According to r²SCAN+rVV10, Bi2ZrS5 [Cmcm, no. 63] has a ΔE(VB1–VB2) of 0.34 eV.

According to rVV10, CuAlS2 [Pm, no. 6] (under an applied pressure of 0.5 GPa) has a V/N of 18.7 Å³ per atom. In the lab, CuAlS2 (I-42d) at ambient pressure shows a volume of 18.57 Å³/atom (diffraction).

At the DFT (r2SCAN) level, Y10Ta4O25 [Pm, no. 6] shows an average Bader volume of Y of 12.5 Å^3, an average Bader volume of Ta of 9.1 Å^3 and an average Bader volume of O of 13.9 Å^3.

According to DFT (r2SCAN), LaS2 [Pnma] has an εs of 18.3.

According to DFT (r2SCAN), NiRuS4 [P21/c] has a Ni 3d orbital occupancy per atom of 8.5, an occupied Ni 3d band centre relative to the VBM of -2.88 eV, a Ru 4d orbital occupancy per atom of 7.1, an occupied Ru 4d band centre relative to the VBM of -2.74 eV, a S 3p orbital occupancy per atom of 4.3 and an occupied S 3p band centre relative to the VBM of -5.14 eV.

According to rVV10, C10H4N2S2 [P-1, no. 2] has a reciprocal of the direction-averaged inverse hole effective mass of 1.743 mₑ.

At the DFT (r2SCAN) level, BaZnAsO [P-3m1, no. 164] shows an EFG Vzz (Ba) of 10.9 ×10²¹ V/m², an asymmetry parameter η of the Ba EFG tensor of 0.00, a Ba NQCC (absolute value) of 61.9 MHz, a highest-frequency Ba NQR line of 31.0 MHz, an EFG Vzz (Zn) of 1.39 ×10²¹ V/m² and an asymmetry parameter η of the Zn EFG tensor of 0.00.

At the hybrid DFT (HSE06) level, Ba2PbZr3O9 [C2] shows a V/N of 14.7 Å³ per atom.

At the HSE06+BSE level, Rb2ScCl5 [P4/mmm, no. 123] (cell parameters taken from Cs2ScCl5) shows a binding energy of the lowest Q = 0 exciton of 1.971 eV, an excitation energy of the lowest-lying bright excitonic state of 3.400 eV and a refractive index at 589 nm including excitonic effects of 1.754.

At the Boltzmann equation in r²SCAN+rVV10 level, CuCd2AlTe4 [I-42m] shows a fractional contribution of intermode tunnelling to κph at T = 300 K from the phonon Boltzmann equation in r2SCAN of 2.12 %, a r2SCAN Boltzmann-transport lattice thermal conductivity anisotropy (highest/lowest direction) at 300 K of 1.27, a lowest principal lattice thermal conductivity at 300 K from the phonon Boltzmann equation with r2SCAN force constants of 3.62 W m-1 K-1, a ⟨Γ/ω⟩ (phonon BTE, r2SCAN, 300 K) of 1.71 % and a direction-averaged lattice contribution to the thermal conductivity at 300 K from Boltzmann transport theory at the r2SCAN level of 4.26 W m-1 K-1.

At the r²SCAN+rVV10 level, W0.25Mo0.75Te2/WTeSe bilayer shows an interface binding energy of 17.41 meV Å⁻², a d_interlayer of 3.696 Å and an interfacial dipole step ΔV of -0.06 eV.

According to hybrid DFT (HSE06), Ti3Mo4 [I4/mmm, no. 139] has a compression modulus of 187 GPa.

At the r²SCAN+D3(BJ) level, a sheet of V2CAs2 [R-3m] (1 layer) shows a cleaving energy of 0.54 J/m^2.

At the DFT (r2SCAN) level, MgAgAu2 [Fm-3m, no. 225] shows an absorptive part of the interband relative permittivity at 0.5 eV of 52, an absorptive part of the interband relative permittivity at 0.75 eV of 18, an absorptive part of the interband relative permittivity at 1 eV of 20, an absorptive part of the interband relative permittivity at 1.25 eV of 19, an absorptive part of the interband relative permittivity at 1.5 eV of 11 and an absorptive part of the interband relative permittivity at 2 eV of 8.4.

At the r²SCAN with HSE06 band edges level, a Te-on-Mo antisite defect in Zn2MoO4(TeO3) [P21, no. 4] (remark: further charges may be stable) shows a 0–0 transition energy for hole capture starting from charge state -2 of 2.71 eV, a Franck-Condon shift dFC for capture of a hole by a center of charge -2 of 0.91 eV, an average phonon energy for hole capture in charge state -2 of 40 meV, a HR factor S, lower limit (h⁺ capture, charge state -2) of 23.1, a classical hole capture barrier from the configuration coordinate diagram (initial charge -2) of 0.88 eV and a free-to-bound emission peak (radiative hole capture, initial q = -2) of 1.79 eV.

At the DFT (r2SCAN) level, LaY2Mg3Ir2Pt [Amm2, no. 38] shows an absorption cross section per unit volume of a small sphere in water from 400 to 700 nm of 16 μm²/μm³ and an absorption cross section per unit volume of a small sphere in water from 700 to 1350 nm of 4.9 μm²/μm³.